1. CsRbSiO2S (space group C2/m): HSE06 calculated bandgap energy 4.79 eV
2. Sr3In2Cu2O5Se2 (space group I4/mmm, no. 139): HSE06 calculated bandgap energy 1.37 eV
3. MnRh2O6 (space group P42/mnm): HSE06 calculated bandgap energy 0.00 eV
4. CuO (copper oxide) (space group P4_2/mmc, no. 131), +2.25% biaxial strain in the (110) plane, other dimensions held: optB86b-vdW calculated bandgap energy 0.00 eV
5. Nb2VMo (space group F-43m): HSE06 calculated bandgap energy 0.00 eV
6. HgGaAlGeP4 (space group P2_1, no. 4): HSE06 calculated bandgap energy 1.93 eV
7. CaO2 (calcium oxide) (space group Immm, no. 71): HSE06 calculated bandgap energy 4.06 eV
8. intermetallic TaWMo4 (space group Cmmm, no. 65): HSE06 calculated bandgap energy 0.00 eV
9. ordered Ga0.2Al0.8P0.2As0.8 (space group Imm2, no. 44), at 6 GPa: PBEsol+D3 calculated bandgap energy 1.21 eV
10. EuAmZr2O7 (europium americium zirconium oxide) (space group Imma, no. 74): HSE06 calculated bandgap energy 1.08 eV
11. CsBeMnS3 (space group Cmcm): HSE06 calculated bandgap energy 1.17 eV
12. Ba4AgAu (space group C2/c): r²SCAN+rVV10 calculated bandgap energy 0.00 eV
13. CsCl-type ZnY: r²SCAN calculated bandgap energy 0.00 eV; vs experimental value: band gap = 0 eV (a metal, no gap)
14. Na17CaMg18RhBi17 (space group Pmm2, no. 25): HSE06 calculated bandgap energy 0.11 eV
15. Au3NbTe4 (gold niobium telluride) (space group P-43m, no. 215): r²SCAN0 calculated bandgap energy 2.36 eV
16. CsKZrF6 (cesium potassium zirconium fluoride) (space group P312, no. 149): HSE06 calculated bandgap energy 8.91 eV
17. MgIn2S4 (magnesium indium sulfide) (space group Imma, no. 74), on the r2SCAN structure: TASK calculated bandgap energy 2.27 eV
18. V2B (vanadium boride) (space group I4/mcm, no. 140): r²SCAN calculated bandgap energy 0.00 eV
19. Nb2O5 (niobium oxide) (space group P1, no. 1): HSE06 calculated bandgap energy 3.05 eV; vs experimental value: Nb2O5 (phase not stated): band gap = 3.4 eV (approximate)
20. CsMgInAs2 (cesium magnesium indium arsenide) (space group C2/m, no. 12): HSE06 calculated bandgap energy 1.38 eV
21. Cs4SrHg3F12 (space group Im-3m): HSE06 calculated bandgap energy 3.41 eV
22. MgMnGeO4 (space group Pnma): HSE06 calculated bandgap energy 3.39 eV
23. CrTaO4 (chromium tantalum oxide) (space group I4_1md, no. 109): r²SCAN+U calculated bandgap energy 2.64 eV; vs experimental value: CrTaO4 (alloy, P42/mnm): band gap = 2.82 eV (UV-vis diffuse reflectance)
24. KClF6 (space group R-3m, no. 166), +0.8% biaxial strain in the (11-20) plane: SCAN calculated bandgap energy 3.56 eV